Computed values

At the DFT-r2SCAN level, monoclinic PdTa2Se5 [C2/m] shows a net moment of 0.00 μB/atom.

At the a learned potential, at 300 K with vibrations, on a structure that the potential relaxed and DFT didn't level, orthorhombic Ag2Al [Pnma] shows a volume at 300 K with vibrations by a learned potential of 16.47 Å³ per atom.

At the a calculation of effective masses (r2SCAN on HSE06's structure, without spin-orbit coupling) level, rhombohedral NaBa3SbO6 [R-3c] shows a hole mass in the lightest direction of 2.53 mₑ, a hole mass in the heaviest direction of 3.91 mₑ, a holes' distance to the next band at their edge of 0.13 eV, an electrons' least distance to the next band, among the states near their edge of 0.64 eV, a holes' least distance to the next band, among the states near their edge of 0.00 eV and a distance from the electrons' edge to the other spin's of 0.00 eV.

At the PBE0 level, NaBH3 [C2/m] shows a theoretical band gap of 6.55 eV.

According to DD-r2SCANH with spin-orbit coupling, orthorhombic RbAuTe [Pmma] has a theoretical band gap of 1.93 eV.

According to DFT-r2SCAN, rhombohedral Pd2CuH3 [R3m] has a volume of 8.9 Å³/atom.

According to DFT-PBEsol, the orthorhombic CuSe2 (100) surface [Pnnm] (7.4 Å film) has a density of states within about 0.2 eV of the Fermi level of 0.595 states/eV per atom.

At the PBEsol+DMFT at 600 K level, tetragonal Sr5Co2Fe2O11 [I4/mmm] (double counting: following, kelvin: 600) shows a magnetic ions' share of the states at the poorer edge of the gap by DMFT, taken as 0 if there is no gap or a wide band sets it of 58 %.

In the lab, unstrained Cu (Fm-3m) shows a plasma energy of 8.4 eV (300 K, infrared Drude fit), a plasma energy of 9.04 eV (unscreened Drude value) and a plasma energy of 9.3 eV (bulk, Drude parameter). According to DFT-PBEsol, cubic Cu [Fm-3m] (+1.6% biaxial strain in the (001) plane) has a density of states within about 0.2 eV of the Fermi level of 0.299 states/eV per atom, a mean Fermi velocity of 10.84 10⁵ m/s, a Drude plasma energy (mean over directions) of 9.041 eV, a Drude plasma energy (in the basal plane) of 9.050 eV, a Drude plasma energy (along c) of 9.023 eV and a resistivity times mean free path, ρλ (mean over directions) of 6.569 10⁻¹⁶ Ω m².

At the DFT-HSE06 level, tetragonal NaBeNbO4 [I-4] shows an energy of formation of -2.59 eV/atom.

According to DFT-HSE06, orthorhombic SmAlO3 [Pnma] (remark: 4f levels left out) has a theoretical least direct gap of 6.37 eV.

At the GW (G0W0 from PBE) level, tetragonal Sr2ZnN2 [I4/mmm] shows a theoretical band gap of 1.68 eV.

According to r2SCAN+D4, rock-salt ScS [Fm-3m] has a net moment of 0.00 μB/atom.

According to DFT-HSE06, Na3MgNbO5 [P2/c] has a theoretical least direct gap of 4.53 eV.

At the VASP (PBEsol) level, MgTe alloyed with 15% ZnTe, co-doped with 10^16.12 cm⁻³ Cu and 10^16 cm⁻³ Cl and grown at 720 °C with an anion share of 1 shows a log10 of the solubility per cm³ of 19.47 and a supersaturation of -0.159 eV.

At the DFT-r2SCAN level, half-Heusler HfIrAs [F-43m] shows a density of 13.05 g/cm³, an energy above competing phases of -50 meV/atom, a cohesive energy of 6.45 eV/atom and a states at Fermi level of 0.01 per eV per atom.

According to DFT-r2SCAN, FeOCl-type TiNBr has an electrons' least distance to the next band, among the states near their edge of 1.27 eV, a holes' least distance to the next band, among the states near their edge of 0.15 eV and a mean electron mass within the layers in r2SCAN of 0.28 mₑ.

At the r2SCAN+rVV10 level, monoclinic Ba3WO3N2 [Cc] shows a theoretical least direct gap of 2.89 eV.

In the lab, PdF3 (R-3c) shows a volume of 12.78 Å³/atom (diffraction). According to DFT-r2SCAN, rhombohedral PdF3 [R-3] has a volume of 12.8 Å³/atom.

In the lab, AgBiS2 (alloy, Fm-3m) shows a band gap of 0.98 eV (295 K, UV-Vis-NIR absorption). According to r2SCANh, rhombohedral AgBiS2 [R-3m] has a theoretical band gap of 1.23 eV.

At the HSEsol level, tetragonal CaAl2Se4 [I422] shows a volume of 24.4 Å³/atom.

At the HSE06@PBE level, BaAlGeH [P3m1] (-1% biaxial strain in the (0001) plane) shows a theoretical band gap of 1.25 eV.

According to r2SCAN+rVV10, trigonal Rb6OTe2 [P-31m] has a density of 3.39 g/cm³, an energy above competing phases of 208 meV/atom and a cohesive energy of 2.43 eV/atom.

According to r2SCAN with spin-orbit coupling, MgIr2Pt [Imm2] has a mean spin splitting at the Fermi level in r2SCAN of 105 meV.

According to DFT (LDA), trigonal NiGa2 [P-3m1] (on the lattice of NiAl2) has a density of states within about 0.2 eV of the Fermi level of 0.401 states/eV per atom.

At the isotropic Eliashberg theory in PBEsol level, hexagonal SrTl3 [P6_3/mmc] shows a superconducting temperature by isotropic Eliashberg theory of 2.8 K.

According to a study of an altermagnet's splitting in HSE06 (with PBE+U's k-mesh correction), ZnFeO2 [Pna21] has a mean altermagnetic splitting in HSE06 of 0.009 eV.

At the DFT-r2SCAN level, rhombohedral LiScGe2O6 [R-3] shows a net moment of 0.00 μB/atom.

According to HSE06@PBE, a two-dimensional (2D) nanosheet of WMoS2Se2 has a theoretical band gap of 1.99 eV.

At the DFT-r2SCAN level, tetragonal Ca6Ir2Ge [I4/mcm] shows a net moment of 0.12 μB/atom.

According to DFT-PBEsol, tetragonal RbNaBr2 [P4/mmm] has a shear modulus (Hill average) of 8.27 GPa, a Young's modulus (Hill average) of 21.27 GPa, a highest zone-centre vibration of the computed cell of 132.1 cm⁻¹, a Poisson's ratio (Hill average) of 0.286, a longitudinal speed of sound in a polycrystal of 2.916 km/s and a transverse speed of sound in a polycrystal of 1.597 km/s.

At the r2SCAN+U level, orthorhombic LiTl9Mn3F24 [Pmm2] shows a largest atomic moment of 4.14 μB, a magnetisation of 0.00 T and a lead of parallel spins over the best other order of -21 meV per magnetic atom.